Simulation summary

| compound | space group | system | functional | remark | result | measured |
|---|---|---|---|---|---|---|
| Na3(N3)2F | P-3m1 | - | HSE06 hybrid DFT | without LO-TO splitting | highest-frequency Γ mode without LO–TO splitting 2348 1/cm | - |
| LuIrGe | Pnma | - | r2SCAN+rVV10, from the Fermi surface | - | mean free-carrier plasma frequency ω_pl 2.46 eV | - |
| ZrScRu2 | P4/mmm | - | SCAN | - | D(E) averaged from about 0.4 eV below to about 0.4 eV above E_F 0.441 states/eV per atom | - |
| Na2TlPb | Fm-3m | - | r2SCAN meta-GGA | - | net magnetization 0.00 μB per atom | - |
| RbLiMnO2 | I-4m2 | - | HSE06 hybrid DFT | - | calculated VBM–CBM gap 2.53 eV | - |
| Cs2CuMoF6 | Fm-3m | - | r2SCAN+U | - | net magnetization 0.00 μB per atom | - |
| MgPtSi | Pnma | - | r2SCAN meta-GGA | - | ρ 8.58 g/cm3; DOS at E_F 0.28 per eV per atom | - |
| Cd3SSeTe | P3m1 | Sb substituting for Te, under -1.5% of biaxial strain in the (0001) plane (on the ordered crystal's own axes), 1 in 4 | DFT-LDA | doubtful: the moment doesn't fit the electron count, so bands are partly filled on this k-mesh | net μ_spin per cell 0.667 Bohr magnetons; maximum atom-resolved spin moment 0.128 Bohr magnetons | - |
| SnSSe | - | atomically thin sheet, two layers, turned 180°, Se over S | r2SCAN+D3(BJ) | - | bilayer E_bind per unit area 0.166 J m-2 | - |
| Ge6SiAs4 | Cm | - | an independent-particle absorption spectrum (r2SCAN+rVV10, shifted to HSE06's gap) | - | optical anisotropy Δn (589 nm) 0.544; refractive index at a wavelength of 589 nm 4.95; calculated optical absorption edge minus bandgap 0.59 eV | - |
| L1₂-ordered AgPt3 | - | - | TPSS | - | V/N 15.6 Å³/atom | volume 14.83 Å³/atom (diffraction) |
| LaAl6 | Pm-3m | - | MS2 | doubtful: the average over energy may be far from the value at the Fermi level itself, and can even change the other way | D(E) averaged from about 0.2 eV below to about 0.2 eV above E_F 0.819 states/eV per atom | - |
| U3TiGe5 | P63/mcm | - | r2SCAN meta-GGA | - | V/N 20.3 Å³/atom | - |
| IrSn2 | Fm-3m | no spin | r2SCAN meta-GGA | - | calculated VBM–CBM gap 0.00 eV | IrSn2 (Fm-3m): band gap 0 eV (a metal, no gap) |
| β-cristobalite SiO2 | I-42d | +1% biaxial strain in the (001) plane | DFT (PBEsol) | - | conduction-band effective mass 0.56 m0 | SiO2 (amorphous): electron mass 0.5 m_e (film, tunnelling effective mass, thermally grown thin oxide, Fowler-Nordheim tunnelling) |
| EuCo2P2 | I4/mmm | - | r2SCAN meta-GGA | - | modulus of rigidity 49 GPa | - |